{"formula": "Cs2PdI6", "sg": "I4/mmm", "xc": "hybrid DFT (HSE06)", "calculated band gap [eV]": 0.97}
{"formula": "As2CeMgNi2", "sg": "P-3m1, No. 164", "xc": "DFT (r2SCAN)", "net magnetic moment [μB per atom]": 0.00}
{"formula": "Cl6Cs2Rh", "sg": "Fm-3m, No. 225", "xc": "r2SCAN+rVV10", "energy above hull [meV/atom]": 0.0, "cohesive energy [eV/atom]": 3.26, "density [g/cm³]": 3.76}
{"formula": "LaP6Si2", "sg": "Cmc2_1, No. 36", "case": "Si vacancy, site 8b at 0.17 0.18 0.19, in the growth that favours it most", "xc": "r2SCAN with HSE06 band edges", "formation energy with Fermi level at valence band top (charge +2) [eV]": 1.54, "formation energy with Fermi level at valence band top (charge +1) [eV]": 1.27, "formation energy with Fermi level at valence band top (charge -1) [eV]": 3.12, "formation energy with Fermi level at valence band top (charge -2) [eV]": 3.88}
{"formula": "Au4In3Sb", "sg": "Pmm2", "xc": "DFT (r2SCAN)", "unscreened plasma energy of free electrons [eV]": 6.45, "least unscreened plasma energy over polarisations [eV]": 5.27, "lowest plasmon [eV]": 10.67, "plasmonic quality −ε1/ε2 at 633 nm": 1.2, "sunlight absorbed by an opaque piece [%]": 19, "daylight through a 10 nm film [%]": 18}
{"formula": "CaO4W", "sg": "P2/c, No. 13", "case": "at 300 K", "xc": "DFT (r2SCAN)", "frequency below which heat is carried in 100 nm grains (50%) [cm-1]": 75, "frequency below which heat is carried in 100 nm grains (90%) [cm-1]": 350}
{"formula": "NiTaTi2", "sg": "P4/mmm, No. 123", "xc": "PET-OMat-S (machine-learned potential)", "elastic constant C44 [GPa]": 77.61, "Poisson's ratio (Hill average)": 0.347, "longitudinal speed of sound in a polycrystal [km/s]": 4.948, "transverse speed of sound in a polycrystal [km/s]": 2.392, "elastic Debye temperature [K]": 320.1}
{"formula": "CGe", "sg": "P-6m2, No. 187", "case": "-3% biaxial strain in the (0001) plane, other dimensions held", "xc": "CHGNet 0.3.0 (machine-learned potential)", "lowest optical phonon at the zone centre (negative if imaginary) [cm⁻¹]": 42.28}
{"formula": "Ca4Hf4O11", "sg": "Pm", "case": "holes", "xc": "HSE06+SOC", "Seebeck coefficient at 600 K (doping 1e+18 per cm³) [μV/K]": 544, "Seebeck coefficient at 600 K (doping 1e+19 per cm³) [μV/K]": 348, "Seebeck coefficient at 600 K (doping 1e+20 per cm³) [μV/K]": 168, "Seebeck coefficient at 600 K (doping 1e+21 per cm³) [μV/K]": 65}
{"formula": "RuSbTe", "sg": "Pmn2_1, No. 31", "xc": "DFT (r2SCAN)", "permittivity at 633 nm (ε1)": 16, "permittivity at 633 nm (ε2)": 11}
{"formula": "Ca/a-Al2O3", "xc": "DFT (r2SCAN)", "remark": "a learned potential made the glass; this method failed a lab check: effective work function on HfO₂", "effective work function [eV]": 3.263}
{"formula": "BaNbO3", "sg": "P6_3/mmc, No. 194", "case": "(10-11) surface plane, terminated by BaO over Nb, from the bulk band edges", "xc": "hybrid DFT (HSE06)", "surface electron affinity [eV]": 1.94}
{"formula": "Bi2MoTi8", "sg": "C2/m, No. 12", "xc": "DFT (r2SCAN)", "field gradient Vzz (Mo) [×10²¹ V/m²]": -19.4, "field gradient's asymmetry (Mo)": 0.38, "quadrupole coupling size (Mo) [MHz]": 10.3, "highest NQR line (Mo) [MHz]": 3.02, "field gradient Vzz (Bi) [×10²¹ V/m²]": -14.2, "field gradient's asymmetry (Bi)": 0.36}
{"formula": "FeKSe3U", "sg": "Cmcm, No. 63", "xc": "r2SCAN+rVV10", "field gradient Vzz (K) [×10²¹ V/m²]": 0.42, "field gradient's asymmetry (K)": 0.78, "quadrupole coupling size (K) [MHz]": 0.608, "highest NQR line (K) [MHz]": 0.333, "field gradient Vzz (Fe) [×10²¹ V/m²]": -1.79, "field gradient's asymmetry (Fe)": 0.91}
{"formula": "Cu6V2S4TeSe3", "sg": "Cm", "case": "-0.5% biaxial strain in the (001) plane", "xc": "hybrid DFT (HSE06)", "calculated band gap [eV]": 1.65}
{"formula": "AlAuMg4", "sg": "I422, No. 97", "xc": "DFT (r2SCAN)", "resistivity at 300 K [μΩ cm]": 10.1}
{"formula": "C2/m Ga2O3(100) on P-4m2 InGaAs2(001) [zincblende (100)]", "xc": "r2SCAN+rVV10", "work of separation [J/m²]": 0.58, "shortest distance across [Å]": 2.05, "interface dipole [eV]": -0.25}
{"formula": "Al3CuSn2Y3", "sg": "P-62m, No. 189", "xc": "MACE-MPA-0 (machine-learned potential)", "lowest optical phonon at the zone centre (negative if imaginary) [cm⁻¹]": 74.58}
{"formula": "C32H22O2", "sg": "P-1, No. 2", "xc": "r2SCAN+rVV10", "energy above hull [meV/atom]": 201, "cohesive energy [eV/atom]": 5.44, "density [g/cm³]": 1.44}
{"formula": "Nb(110)–ilmenite-type MgTiO3(10−14) interface", "xc": "r2SCAN+rVV10 with HSE06 band edges", "electron barrier [eV]": 0.82}
{"formula": "GaIn3IrSr", "sg": "Pmma, No. 51", "xc": "DFT (r2SCAN)", "quadrupole coupling size (Ga) [MHz]": 31.3, "highest NQR line (Ga) [MHz]": 16.6}
{"formula": "alpha-GeSe", "sg": "Pnma, No. 62", "case": "(201) surface plane, terminated by Se over Se and 2 Ge, from the bulk band edges", "xc": "hybrid DFT (HSE06)", "surface electron affinity [eV]": 4.06, "measured": "GeSe (Pnma): surface electron affinity 4.27 eV (ionisation energy less the band gap)"}
{"formula": "Br6Cs2Pu", "sg": "P-3m1, No. 164", "xc": "HISS", "remark": "doubtful", "hole mass (harmonic mean over directions) [m_e]": 1.773}
{"formula": "AcCrO6Pu", "sg": "P-31c, No. 163", "xc": "DFT (r2SCAN)", "effective density of valence states at 300 K [per cm³]": 3.4e+20, "distance to the next valence band of its spin [eV]": 0.00, "distance to the valence top of the other spin [eV]": 1.36}
{"formula": "4H-CSi", "sg": "P6_3mc, No. 186", "case": "interstitial Ti atom", "xc": "hybrid DFT (HSE06)", "transition level above valence band (+4/+3) [eV]": 0.22, "transition level below conduction band (+4/+3) [eV]": 2.92, "transition level above valence band (+3/+2) [eV]": 0.73, "transition level below conduction band (+3/+2) [eV]": 2.41, "transition level above valence band (+2/+1) [eV]": 1.89, "transition level below conduction band (+2/+1) [eV]": 1.25}
{"formula": "GaLa2", "sg": "Immm, No. 71", "xc": "DFT (r2SCAN)", "mean Bader basin volume (La) [Å³]": 29.1, "mean Bader basin volume (Ga) [Å³]": 31.1}
{"formula": "Na(C2H5O2N)(NO3)", "sg": "Cc, No. 9", "case": "CB electrons", "xc": "HSE06+SOC", "Seebeck coefficient at 300 K (doping 1e+18 per cm³) [μV/K]": -683, "Seebeck coefficient at 300 K (doping 1e+19 per cm³) [μV/K]": -485, "Seebeck coefficient at 300 K (doping 1e+20 per cm³) [μV/K]": -288, "Seebeck coefficient at 300 K (doping 1e+21 per cm³) [μV/K]": -102}
{"formula": "Al2CuNi2", "sg": "R3m, No. 160", "case": "(11-20) surface plane, 9.3 Å film", "xc": "DFT (LDA)", "remark": "doubtful: it includes the strain energy of another functional's geometry", "surface energy [J/m²]": 1.89}
{"formula": "FeNiO12Ta4", "sg": "Cmmm, No. 65", "case": "at 600 K", "xc": "r2SCAN+U", "median free path (heat carriers) [nm]": 7.3, "median speed (heat carriers) [km/s]": 2.7, "median lifetime (heat carriers) [ps]": 2.5}
{"formula": "AsCuF5", "sg": "C2/c, No. 15", "case": "two-dimensional (2D) nanosheet, 1 layer", "xc": "SevenNet-0+D3(BJ) (machine-learned potential)", "remark": "not the ground state", "cleavage energy [J/m²]": 0.29}
{"formula": "wolframite-type NbO4Sc", "case": "Re replacing Nb, 25% Re", "xc": "HISS", "remark": "doubtful", "calculated widest gap near the Fermi level [eV]": 2.629, "measured": "undoped NbO4Sc (monoclinic wolframite-type, P2/c): band gap 4.8 eV (powder, UV-vis diffuse reflectance)"}
{"formula": "CGeTaV", "sg": "P6_3mc, No. 186", "xc": "DFT (r2SCAN)", "permittivity at 633 nm (ε1)": 1.0, "permittivity at 633 nm (ε2)": 15}